Calculated properties

Compound & Space group & Theory & Result & experimental value \\
\hline
Ruddlesden-Popper Sr$_{4}$Fe$_{3}$O$_{10}$ & - & r2SCAN+U & shear modulus 85.2 GPa; Young's modulus 214 GPa; Poisson ratio 0.25; density 5.45 g/cm³; hydrostatic bulk modulus 145 GPa; universal anisotropy index 0.03 & - \\
Nb$_{2}$CrRu & P4/mmm & r²SCAN & shear modulus 93.8 GPa; Young's modulus 249 GPa; Poisson ratio 0.33; density 9.26 g/cm³; hydrostatic bulk modulus 237 GPa; universal anisotropy index 0.69 & - \\
kukharenkoite-(La) (Ba$_{2}$La(CO$_{3}$)$_{3}$F) & - & r²SCAN & shear modulus 32.7 GPa; Young's modulus 85.1 GPa; Poisson ratio 0.30; density 4.66 g/cm³; hydrostatic bulk modulus 69.7 GPa; universal anisotropy index 0.58 & - \\
Ca$_{2}$ZrF$_{8}$ & I$\bar{4}$2m & r²SCAN & shear modulus 31 GPa; Young's modulus 83 GPa & - \\
LaSc$_{18}$Hf$_{5}$N$_{24}$ & I4/mmm & r²SCAN & shear modulus 167 GPa; Young's modulus 401 GPa & - \\
jeppeite (K$_{2}$Ti$_{6}$O$_{13}$) & - & r²SCAN & shear modulus 59.8 GPa; Young's modulus 155 GPa; Poisson ratio 0.30; density 3.57 g/cm³; hydrostatic bulk modulus 121 GPa; universal anisotropy index 0.62 & Young's modulus = 274.4 GPa (single crystal, whisker, along its axis), density = 3.3 g/cm³ (single crystal, 298 K) \\
Sr$_{2}$ZnN$_{2}$ & I4/mmm & r²SCAN & shear modulus 38 GPa; Young's modulus 97 GPa & - \\
ZrTi$_{6}$Sn$_{6}$ & P6/mmm & r²SCAN & shear modulus 65.5 GPa; Young's modulus 161 GPa; Poisson ratio 0.23; density 6.82 g/cm³; hydrostatic bulk modulus 98.8 GPa; universal anisotropy index 0.01 & - \\
CaMgGe & Pnma & r²SCAN & shear modulus 43.0 GPa; Young's modulus 101 GPa; Poisson ratio 0.17; density 3.28 g/cm³; hydrostatic bulk modulus 51.0 GPa; universal anisotropy index 0.13 & - \\
SrAgAs & P6$_{3}$/mmc & r²SCAN & shear modulus 35.0 GPa; Young's modulus 86.8 GPa; Poisson ratio 0.24; density 6.01 g/cm³; hydrostatic bulk modulus 52.0 GPa; universal anisotropy index 0.38 & - \\
Fe$_{3}$Ge$_{2}$ & R$\bar{3}$m & r²SCAN & shear modulus 66 GPa; Young's modulus 169 GPa & - \\
CaHfIrO6 & P-31c & r²SCAN & shear modulus 50.8 GPa; Young's modulus 132 GPa; Poisson ratio 0.29; density 7.01 g/cm³; hydrostatic bulk modulus 94.4 GPa; universal anisotropy index 0.77 & - \\
Fe$_{5}$IrSi$_{2}$ & P$\bar{4}$m2 & r²SCAN & shear modulus 64 GPa & - \\
cubic SrSnO3 & Pm-3m & r²SCAN & shear modulus 102 GPa; Young's modulus 254 GPa; Poisson ratio 0.25; density 6.31 g/cm³; hydrostatic bulk modulus 167 GPa; universal anisotropy index 0.07 & SrSnO3 (perovskite, Pnma): density = 6.434 g/cm³ (from unit-cell volume) \\
Ga3AlP4 & P-43m & r²SCAN & shear modulus 56.0 GPa; Young's modulus 139 GPa; Poisson ratio 0.24; density 3.67 g/cm³; hydrostatic bulk modulus 88.3 GPa; universal anisotropy index 0.44 & - \\
Mg$_{3}$W$_{2}$O$_{10}$ & Pbcn & r²SCAN & shear modulus 56 GPa; Young's modulus 148 GPa & - \\
SrFe4C3 & P4/mmm & PBEsol & shear modulus 84 GPa; Young's modulus 216 GPa & - \\
V$_{3}$Ru$_{5}$CuGe & Cm & r²SCAN & shear modulus 112 GPa; Young's modulus 294 GPa & - \\
Fe$_{4}$GeSe$_{6}$ & P$\bar{4}$m2 & r²SCAN & shear modulus 14 GPa; Young's modulus 33 GPa & - \\
BaRhPdAl$_{5}$ & Imm2 & r²SCAN & shear modulus 43.5 GPa; Young's modulus 107 GPa; Poisson ratio 0.23; density 5.05 g/cm³; hydrostatic bulk modulus 62.4 GPa; universal anisotropy index 0.44 & - \\
layered LiCrO2 & R-3m & r2SCAN+U & shear modulus 87 GPa; Young's modulus 216 GPa & - \\
TaSe & R$\bar{3}$m & r2SCAN+rVV10 & shear modulus 26.8 GPa; Young's modulus 70.0 GPa; Poisson ratio 0.30; density 10.3 g/cm³; hydrostatic bulk modulus 49.0 GPa; universal anisotropy index 2.2 & - \\
RbZn$_{2}$GaS$_{4}$ & C2/c & r²SCAN & shear modulus 22 GPa; Young's modulus 57 GPa & - \\
Zr$_{2}$Pd$_{2}$Ag & P4/mbm & r²SCAN & shear modulus 44.8 GPa; Young's modulus 121 GPa; Poisson ratio 0.35; density 8.90 g/cm³; hydrostatic bulk modulus 138 GPa; universal anisotropy index 0.24 & - \\
La$_{3}$RhCu$_{2}$In$_{3}$ & P$\bar{6}$2m & r²SCAN & shear modulus 20.5 GPa; Young's modulus 56.0 GPa; Poisson ratio 0.36; density 7.78 g/cm³; hydrostatic bulk modulus 66.2 GPa; universal anisotropy index 2.5 & - \\
carbon nitride imide (C$_{2}$HN$_{3}$) & - & r²SCAN & shear modulus 270 GPa; Young's modulus 611 GPa; Poisson ratio 0.13; density 3.22 g/cm³; hydrostatic bulk modulus 273 GPa; universal anisotropy index 0.23 & bulk modulus = 258 GPa (defect wurtzite) \\
MgNi6Al8 & R-3 & r²SCAN & shear modulus 87.7 GPa; Young's modulus 216 GPa; Poisson ratio 0.23; density 4.75 g/cm³; hydrostatic bulk modulus 134 GPa; universal anisotropy index 0.08 & - \\
Zr$_{5}$Se$_{4}$ & I4/m & r²SCAN & shear modulus 34.7 GPa; Young's modulus 91.6 GPa; Poisson ratio 0.32; density 6.41 g/cm³; hydrostatic bulk modulus 83.6 GPa; universal anisotropy index 1.6 & - \\
hexagonal TaSi$_{2}$ & - & r2SCAN+rVV10 & shear modulus 160 GPa; Young's modulus 378 GPa & shear modulus = 151 GPa (295 K, resonant ultrasound spectroscopy), Young's modulus = 357 GPa \\
Sr$_{2}$Ir$_{2}$Ga$_{2}$B & C2/m & r²SCAN & shear modulus 33.7 GPa; Young's modulus 83.6 GPa; Poisson ratio 0.24; density 8.03 g/cm³; hydrostatic bulk modulus 50.7 GPa; universal anisotropy index 1.3 & - \\
Ca$_{2}$LaCu$_{6}$ & P6/mmm & r²SCAN & shear modulus 21.0 GPa; Young's modulus 56.6 GPa; Poisson ratio 0.35; density 5.56 g/cm³; hydrostatic bulk modulus 59.4 GPa; universal anisotropy index 0.24 & - \\
SrMgPdZn & R3m & r²SCAN & shear modulus 17.7 GPa; Young's modulus 46.9 GPa; Poisson ratio 0.32; density 4.81 g/cm³; hydrostatic bulk modulus 41.7 GPa; universal anisotropy index 0.66 & - \\